Simulation summary

At the HSE level, Cs3AsCl6 in #14 shows a calculated band gap of 4.40 eV.
According to mBEEF, In2Al2NAs3 in Pmm2 (+1% uniaxial strain along [001]) has a calculated band gap of 0.00 eV.
According to r2SCAN+rVV10, K2Na3SiP3 in #62 has a calculated least direct gap of 1.11 eV.
According to HSE06+SOC, electrons in bismuth oxytelluride in #139 has a Seebeck coefficient at 900 K (doping 1e+18 per cm³) of -23 μV/K, a Seebeck coefficient at 900 K (doping 1e+19 per cm³) of -34 μV/K and a Seebeck coefficient at 900 K (doping 1e+20 per cm³) of -104 μV/K.
At the r²SCAN level, zirconium dioxide in #60 shows an energy of formation of -3.70 eV per atom. When ZrO2 (phase not stated) is measured, the formation enthalpy is -1090 kJ/mol (298 K).
At the HSE06+SOC level, the InGaAs (In fraction 0.375)–In0.125Al0.875As0.6875Sb0.3125 heterointerface on InP(001) shows an electron barrier from the first layer into the second of 0.840 eV, a hole barrier from the first layer into the second of 0.142 eV, a calculated first layer's gap of 0.602 eV and a calculated second layer's gap of 1.584 eV.
At the r2SCAN+rVV10 level, Sc4C3(100) on a ScN(100) substrate shows a shortest distance across of 2.10 Å.
According to r²SCAN, Mg2Zn5STe6 in #160 (remark: without LO-TO splitting) has a top optical phonon of 314 cm⁻¹.
According to r²SCAN, DyAsO4 in I41/amd has a volume of 13.1 Å³ per atom. Experimentally, it has a volume of 13.10 Å³/atom (diffraction).
According to r2SCAN+U, Y3MnO7 in #20 has an other spins edge below the valence band top of 0.05 eV and an other spins edge above the conduction band bottom of 1.42 eV.
At the r2SCAN+U level, Ta2VO6 in #136 shows a bulk over shear modulus of 2.22, a longitudinal sound speed of 6.39 km/s, a transverse sound speed of 3.39 km/s, a mean sound speed of 3.79 km/s, a Debye temperature of 498 K and a minimum lattice thermal conductivity of 1.4 W/(m K).
At the r²SCAN level, YRuIn4 in Pmma shows an interband ε2 (3 eV) of 18 and an interband ε2 (5 eV) of 9.0.
According to r2SCAN+U, the (0 1 0) surface of BaCaCrF7 in #13 (terminated by a half layer of F over 2 F) has an outer atoms move out from slab middle (F) of -0.10 Å.
At the r2SCAN with HSE06 band edges level, the Cu vacancy in BaCu4S3 in #63 (Wyckoff site 8f, x = 0, y = 0.09, z = 0.52, optimal growth conditions for forming this defect) (remark: The perfect crystal gains by a distortion that a defect or a carrier set off in another calculation, so it is probably unstable at 0 K, and these numbers are for the undistorted form) shows a formation energy with Fermi level at valence band top (charge 0) of 0.29 eV and a formation energy with Fermi level at valence band top (charge -1) of 0.31 eV.
At the r2SCAN+SOC level, Na2CuMgBr5 in #36 shows a valence spin splitting of 7 meV, a valence spin splitting coefficient α of 0.17 eV Å and a conduction spin splitting of 0.00 meV.
At the r²SCAN level, Mn2Co2IrPtGa2 in #115 shows a net moment of 1.19 μB per atom.
At the r²SCAN level, LaNi3Rh2 in #65 shows a colour CIELAB (L*) of 85, a colour CIELAB (a*) of 0.00, a colour CIELAB (b*) of 5 and a colour CIELAB (C*) of 5.
According to r²SCAN, SrIr6B4 in #191 has a share of the positive part of the expansion at 300 K that modes with a negative Grüneisen parameter cancel, by r2SCAN of 0.00 % and a mean linear thermal expansion at 300 K in the full quasi-harmonic approximation by r2SCAN of 6.6 10⁻⁶/K.
At the PET-OMAD-S (machine-learned potential) level, Mg2Zn3S3Te2 in R3m shows a lowest optical phonon at the zone centre (negative if imaginary) of 24.54 cm⁻¹, a mean lattice thermal conductivity at 300 K of 5.252 W/(m K), a lattice thermal conductivity across the c axis at 300 K of 6.399 W/(m K), a lattice thermal conductivity along the c axis at 300 K of 2.957 W/(m K) and a mean lattice thermal conductivity at 300 K with a single isotope of each element of 5.426 W/(m K).
According to GGA-PBEsol, a He interstitial in sodium germanate in #144 has a binding energy of one added He atom of -0.53 eV, a volume that one added He atom takes up of 4.9 Å³ and a change of the cell's net moment with one He atom added of 0.00 μB.
At the r²SCAN level, Ba3In2Ga4 in #156 shows a mean Bader basin volume (Ba) of 30.6 Å³, a mean Bader basin volume (In) of 34.7 Å³ and a mean Bader basin volume (Ga) of 30.6 Å³.
At the LDA level, Li4HF3 in #221 shows a lowest optical phonon at the zone centre (negative if imaginary) of 247.3 cm⁻¹.
At the PET-MAD-S 1.6 (machine-learned potential) level, NbPt3 in #69 shows a volume of 15.6 Å³ per atom. When NbPt3 (P21/m) is measured, the volume is 15.35 Å³/atom (diffraction).
At the r²SCAN level, the (0 0 1) surface of TlSr2YCu2O7 in #123 (remark: may be polar) shows a surface energy of 1.12 J/m².
According to SCAN, AuCuZnAl in #99 has a volume of 13.9 Å³ per atom.
At the r2SCAN+rVV10 with HSE06 band edges level, MgF2(100) on an Ag2GeO3(011) substrate shows a valence offset (film less substrate) of -3.76 eV and a conduction offset (film less substrate) of 4.63 eV.
According to HSE, Mg2GeO4 in Pnma has an electronic permittivity of 2.93, a refractive index of 1.71, a birefringence of 0.070, a reflectance below the gap of 0.069 and an electronic polarisability of 7.11 Å³ per formula unit. As measured, Mg2GeO4 (Pnma) has a refractive index of 1.698 (olivine, at 589 nm, least principal value).
At the r²SCAN level, K2SnTe5 in #140 shows a volume of 35.8 Å³ per atom.
At the HSE06+SOC level, Hg2GeSe4 in #82 shows a undoped Seebeck coefficient (a, 600 K) of -700 μV/K, a undoped Seebeck coefficient (a, 900 K) of -466 μV/K, a undoped Seebeck coefficient (c, 600 K) of -684 μV/K and a undoped Seebeck coefficient (c, 900 K) of -453 μV/K.
At the r²SCAN level, CaPtSb in #62 shows a permittivity at 633 nm (ε1) of 5.6 and a permittivity at 633 nm (ε2) of 8.3.
At the r²SCAN level, Ta4GeP in #124 shows an electrons per atom (filled shells, P 3p) of 3.4 and a band centre from the Fermi level (filled shells, P 3p) of -5.99 eV.
At the r2SCAN+rVV10 level, NdTe(100) on a Ru(0001) substrate, lattice match 3 shows a work of separation of 2.20 J/m², a shortest distance across of 2.69 Å and a contact potential of -1.70 eV.